- AuSbTe (space group No. 15), T/K = 600: r2SCAN+rVV10 lattice thermal conductivity 1.1 W/(m K), isotopically pure lattice thermal conductivity 1.1 W/(m K), lattice thermal conductivity in 100 nm grains 0.88 W/(m K), lattice thermal diffusivity 0.75 mm²/s, isochoric heat capacity 1.51 MJ/(m³ K), heat capacity weighted anharmonic linewidth percent of frequency 3.0
- In5As3Se3 (space group Pmm2), at 300 K: r2SCAN+rVV10 lattice thermal conductivity 3.0 W/(m K), isotopically pure lattice thermal conductivity 3.0 W/(m K), lattice thermal conductivity in 100 nm grains 2.1 W/(m K), lattice thermal diffusivity 2.2 mm²/s, isochoric heat capacity 1.36 MJ/(m³ K), heat capacity weighted anharmonic linewidth percent of frequency 1.4
- Ba2GeN2 (space group No. 64), T/K = 300: r²SCAN (remark: metallic, and in good metals electrons carry most of the heat; the lattice part leaves out scattering by electrons, so may be too high) lattice thermal conductivity (a) 1.5 W/(m K), lattice thermal conductivity (b) 1.2 W/(m K), lattice thermal conductivity (c) 1.1 W/(m K)
- Ca3UO6 (space group No. 148), T/K = 600: r²SCAN lattice thermal conductivity (a) 3.3 W/(m K), lattice thermal conductivity (b) 3.3 W/(m K), lattice thermal conductivity (c) 3.1 W/(m K)
- La3O4Br (space group No. 63), T/K = 300: r²SCAN lattice thermal conductivity 3.4 W/(m K), isotopically pure lattice thermal conductivity 3.4 W/(m K), lattice thermal conductivity in 100 nm grains 2.8 W/(m K), lattice thermal diffusivity 2.0 mm²/s, isochoric heat capacity 1.74 MJ/(m³ K), heat capacity weighted anharmonic linewidth percent of frequency 2.7
- SrTaO3 (space group No. 62), T/K = 300: r²SCAN (remark: metallic, and in good metals electrons carry most of the heat; the lattice part leaves out scattering by electrons, so may be too high) lattice thermal conductivity 5.9 W/(m K), isotopically pure lattice thermal conductivity 5.9 W/(m K), lattice thermal conductivity in 100 nm grains 5.2 W/(m K), lattice thermal diffusivity 2.3 mm²/s, isochoric heat capacity 2.58 MJ/(m³ K), heat capacity weighted anharmonic linewidth percent of frequency 2.0
- β-YF3-type GdF3, T/K = 300: r²SCAN lattice thermal conductivity (a) 4.4 W/(m K), lattice thermal conductivity (b) 4.5 W/(m K), lattice thermal conductivity (c) 3.3 W/(m K)
- MgIn2O4 (space group Imma), at 600 K: r²SCAN lattice thermal conductivity 8.8 W/(m K), isotopically pure lattice thermal conductivity 8.8 W/(m K), lattice thermal conductivity in 100 nm grains 5.0 W/(m K), lattice thermal diffusivity 2.8 mm²/s, isochoric heat capacity 3.09 MJ/(m³ K), heat capacity weighted anharmonic linewidth percent of frequency 3.0
- WC-type NbN, T/K = 600: r²SCAN (remark: metallic, and in good metals electrons carry most of the heat; by PBEsol, their part is 24 W/(m K) at 300 K; the lattice part leaves out scattering by electrons, so may be too high) lattice thermal conductivity 80 W/(m K), isotopically pure lattice thermal conductivity 80 W/(m K), lattice thermal conductivity in 100 nm grains 37 W/(m K), lattice thermal diffusivity 23 mm²/s, isochoric heat capacity 3.50 MJ/(m³ K), heat capacity weighted anharmonic linewidth percent of frequency 0.49
- AgNiGaF6 (space group No. 163), T/K = 600: r2SCAN+U lattice thermal conductivity (a) 1.5 W/(m K), lattice thermal conductivity (b) 1.5 W/(m K), lattice thermal conductivity (c) 0.65 W/(m K)
- BiO2 (space group No. 15), T/K = 600: r²SCAN lattice thermal conductivity 2.4 W/(m K), isotopically pure lattice thermal conductivity 2.4 W/(m K), lattice thermal conductivity in 100 nm grains 2.0 W/(m K), lattice thermal diffusivity 0.86 mm²/s, isochoric heat capacity 2.74 MJ/(m³ K), heat capacity weighted anharmonic linewidth percent of frequency 4.9
- BaSr2S3 (space group Immm), at 600 K: r2SCAN+rVV10 lattice thermal conductivity (a) 3.0 W/(m K), lattice thermal conductivity (b) 3.0 W/(m K), lattice thermal conductivity (c) 2.7 W/(m K)
- RbZn4As3 (space group P4/mmm), at 300 K: r²SCAN lattice thermal conductivity (a) 2.0 W/(m K), lattice thermal conductivity (b) 2.0 W/(m K), lattice thermal conductivity (c) 0.55 W/(m K) [measured: RbZn4As3 (P4/mmm): thermal conductivity = 1.61 W/(m K) (polycrystal, doped, 97% dense, 312 K, less the electrons' part, laser flash)]
- Sr2TbCu2GaO7 (space group Ima2), at 300 K: r²SCAN lattice thermal conductivity (a) 2.2 W/(m K), lattice thermal conductivity (b) 3.3 W/(m K), lattice thermal conductivity (c) 4.0 W/(m K)
- C2HN3 (space group Cmc21), at 300 K: r²SCAN lattice thermal conductivity (a) 160 W/(m K), lattice thermal conductivity (b) 160 W/(m K), lattice thermal conductivity (c) 190 W/(m K)
- GeS2 (space group No. 122), T/K = 600: r²SCAN lattice thermal conductivity 3.3 W/(m K), isotopically pure lattice thermal conductivity 3.4 W/(m K), lattice thermal conductivity in 100 nm grains 2.5 W/(m K), lattice thermal diffusivity 2.0 mm²/s, isochoric heat capacity 1.65 MJ/(m³ K), heat capacity weighted anharmonic linewidth percent of frequency 1.7
- Ba4Mn3O10 (space group No. 64), T/K = 300: r2SCAN+U lattice thermal conductivity 3.0 W/(m K), isotopically pure lattice thermal conductivity 3.0 W/(m K), lattice thermal conductivity in 100 nm grains 2.3 W/(m K), lattice thermal diffusivity 1.3 mm²/s, isochoric heat capacity 2.36 MJ/(m³ K), heat capacity weighted anharmonic linewidth percent of frequency 1.9
- CuSnIrS4 (space group No. 74), T/K = 300: r²SCAN lattice thermal conductivity (a) 6.6 W/(m K), lattice thermal conductivity (b) 8.2 W/(m K), lattice thermal conductivity (c) 6.9 W/(m K)
- LiGaGeO4 (space group No. 148), T/K = 600: r²SCAN lattice thermal conductivity (a) 2.9 W/(m K), lattice thermal conductivity (b) 2.9 W/(m K), lattice thermal conductivity (c) 4.1 W/(m K)
- Ag2CuTaTe4 (space group No. 111), T/K = 600: r2SCAN+rVV10 lattice thermal conductivity 1.3 W/(m K), isotopically pure lattice thermal conductivity 1.3 W/(m K), lattice thermal conductivity in 100 nm grains 0.78 W/(m K), lattice thermal diffusivity 0.91 mm²/s, isochoric heat capacity 1.38 MJ/(m³ K), heat capacity weighted anharmonic linewidth percent of frequency 5.0
- AgGaGeO4 (space group No. 82), T/K = 300: r²SCAN lattice thermal conductivity 2.5 W/(m K), isotopically pure lattice thermal conductivity 2.5 W/(m K), lattice thermal conductivity in 100 nm grains 1.9 W/(m K), lattice thermal diffusivity 1.2 mm²/s, isochoric heat capacity 2.14 MJ/(m³ K), heat capacity weighted anharmonic linewidth percent of frequency 3.3
- NaBO2 (space group No. 167), T/K = 300: r²SCAN lattice thermal conductivity 1.2 W/(m K), lattice thermal conductivity in 100 nm grains 1.2 W/(m K), lattice thermal diffusivity 0.50 mm²/s, isochoric heat capacity 2.49 MJ/(m³ K)
- BeAl2S4 (space group I-42m), at 600 K: r²SCAN lattice thermal conductivity (a) 12 W/(m K), lattice thermal conductivity (b) 12 W/(m K), lattice thermal conductivity (c) 12 W/(m K)
- wurtzite BeSe (space group No. 186), T/K = 300: r²SCAN lattice thermal conductivity (a) 82 W/(m K), lattice thermal conductivity (b) 82 W/(m K), lattice thermal conductivity (c) 80 W/(m K)
- BeTe (space group No. 166), T/K = 600: r2SCAN+rVV10 lattice thermal conductivity 8.8 W/(m K), isotopically pure lattice thermal conductivity 9.0 W/(m K), lattice thermal conductivity in 100 nm grains 5.8 W/(m K), lattice thermal diffusivity 5.2 mm²/s, isochoric heat capacity 1.68 MJ/(m³ K), heat capacity weighted anharmonic linewidth percent of frequency 3.1
- InAlVF6 (space group No. 149), T/K = 300: r2SCAN+U lattice thermal conductivity 1.3 W/(m K), isotopically pure lattice thermal conductivity 1.3 W/(m K), lattice thermal conductivity in 100 nm grains 1.2 W/(m K), lattice thermal diffusivity 0.61 mm²/s, isochoric heat capacity 2.16 MJ/(m³ K), heat capacity weighted anharmonic linewidth percent of frequency 3.9
- Ba2SiSe2S2 (space group No. 11), T/K = 300: r2SCAN+rVV10 lattice thermal conductivity 0.51 W/(m K), isotopically pure lattice thermal conductivity 0.51 W/(m K), lattice thermal conductivity in 100 nm grains 0.46 W/(m K), lattice thermal diffusivity 0.37 mm²/s, isochoric heat capacity 1.36 MJ/(m³ K), heat capacity weighted anharmonic linewidth percent of frequency 6.7
- LaGeS3 (space group No. 14), T/K = 600: r²SCAN lattice thermal conductivity 0.79 W/(m K), isotopically pure lattice thermal conductivity 0.79 W/(m K), lattice thermal conductivity in 100 nm grains 0.68 W/(m K), lattice thermal diffusivity 0.47 mm²/s, isochoric heat capacity 1.68 MJ/(m³ K), heat capacity weighted anharmonic linewidth percent of frequency 5.8
- Rb2Cu2TiS4 (space group No. 132), T/K = 600: r²SCAN lattice thermal conductivity 0.95 W/(m K), isotopically pure lattice thermal conductivity 0.95 W/(m K), lattice thermal conductivity in 100 nm grains 0.83 W/(m K), lattice thermal diffusivity 0.54 mm²/s, isochoric heat capacity 1.75 MJ/(m³ K), heat capacity weighted anharmonic linewidth percent of frequency 6.0
- Ba2SrIn2As4 (space group C2/m), at 600 K: r2SCAN+rVV10 lattice thermal conductivity 0.86 W/(m K), isotopically pure lattice thermal conductivity 0.86 W/(m K), lattice thermal conductivity in 100 nm grains 0.73 W/(m K), lattice thermal diffusivity 0.62 mm²/s, isochoric heat capacity 1.38 MJ/(m³ K), heat capacity weighted anharmonic linewidth percent of frequency 4.9
- SnV3O8 (space group No. 1), T/K = 300: r2SCAN+U lattice thermal conductivity 10 W/(m K), isotopically pure lattice thermal conductivity 10 W/(m K), lattice thermal conductivity in 100 nm grains 6.2 W/(m K), lattice thermal diffusivity 3.5 mm²/s, isochoric heat capacity 2.93 MJ/(m³ K), heat capacity weighted anharmonic linewidth percent of frequency 1.3
- Li8SnO6 (space group No. 148), T/K = 300: r²SCAN lattice thermal conductivity (a) 5.1 W/(m K), lattice thermal conductivity (b) 5.1 W/(m K), lattice thermal conductivity (c) 6.0 W/(m K)